DFT results

formula	space group	system	expt.	method	remark	result
trigonal CdThTeO₆	P3̄1c	-	-	r2SCAN shifted to the HSE06 gap	-	real part of the refractive index at 589 nm with the electric field perpendicular to c 1.96; RI at 589 nm (along c) 1.93
orthorhombic NaGeB₃	Pnnm	-	-	r2SCAN meta-GGA	-	mean atomic volume 12 Å^3/atom
monoclinic bismuth orthoniobate	P2/c	on the lattice of InNbO4	unstrained BiNbO4 (Pnna): highest zone-centre phonon 894 cm⁻¹ (powder, Raman scattering at room temperature)	GGA-PBEsol	without LO-TO splitting	highest optical phonon frequency at Γ 790 cm⁻¹
rhombohedral Sr₂Pd₆SiP	R3̄m	-	-	r2SCAN meta-GGA	-	phosphorus electric field gradient (Vzz) 2.47 ×10²¹ V/m²; asymmetry parameter η of the P EFG tensor 0.00